Simulation summary

DFT-r2SCAN run on Tl3U4O12 (P4/mmm) finished: mass density = 9.27 g/cc, decomposition energy (negative if stable) = 26 meV atom⁻¹, energy of cohesion = 6.13 eV atom⁻¹, D(E_F) = 0.71 per eV per atom
r2SCAN+rVV10 run on Zr2HS3Cl3 (P1) finished: mass density = 2.98 g/cc, energy of cohesion = 4.69 eV atom⁻¹
DFT-r2SCAN run on gamma′-TiNi3 finished: formation energy from the elements = -0.4 eV atom⁻¹; vs lab value: TiNi3 (DO24, P63/mmc): formation enthalpy -140 kJ/mol
DFT-r2SCAN run on BaNb5O8 (P4/m) finished: formation energy from the elements = -2.7 eV atom⁻¹
DFT-PBE run on SnGeO4 (001) (P21/c), 7.7 Å thick film finished: E_surf = 1.2 J/m^2
DFT-r2SCAN run on MoRu2Al (Fm-3m) finished: stiffness matrix element C44 = 121.1 GPa, unscreened plasma energy averaged over polarisation directions = 3.877 eV, product of resistivity and electron mean free path, averaged over directions = 10.69 10⁻¹⁶ Ω m², Voigt-Reuss-Hill Poisson ratio ν_VRH = 0.334, polycrystalline longitudinal sound velocity = 6.392 km/s, transverse acoustic velocity v_T in polycrystalline form = 3.191 km/s
DFT-PBE run on CoAsS (Pmn21) finished: atomic volume = 15 A^3/atom; vs lab value: CoAsS (Pca21): volume 14.51 Å³/atom (diffraction)
VASP (PBEsol with hybrid band edges) run on ZnTe:P,Be ([P] = 10^20.28 cm⁻³, [Be] = 10^20.5 cm⁻³) grown at 1000 °C with anion share 0.4 finished: log₁₀ of the free-hole density n_h in cm⁻³ = 20.17, log10(compensating charge concentration [cm^-3]) = 19.56, μ − μ_sat = 0.525 eV